At the DFT-HSE06 level, SnSiC₄N₈ [P4̄3m, #215] shows a volume of 24.0 Å³ per atom.
At the DFT-r2SCAN level, GdCo2Ni2B [Cmm2] shows a volume of 12.3 Å³ per atom.
At the vdW-DF3-opt2 level, Sr₂ZrN₂ [R3̄m, #166] shows a volume of 19.3 Å³ per atom.
According to HISS, Ti3Zn2Ga [P4/mmm] (+0.75% biaxial strain in the (001) plane) has a volume of 15.4 Å³ per atom.
At the DFT-r2SCAN level, TaV₂In [P4/mmm, #123] shows a volume of 17.1 Å³ per atom.
According to DFT-r2SCAN, c-TiS₂ has a volume of 19.7 Å³ per atom. When TiS2 (C2/m) is measured, the volume is 39.12 Å³/atom (diffraction).
At the r2SCAN+rVV10 level, PtIrBr₇ [R3̄, #148] shows a volume of 27.0 Å³ per atom.
At the DFT-r2SCAN level, Mg₁₄InSn [P4/mmm, #123] shows a volume of 22.5 Å³ per atom.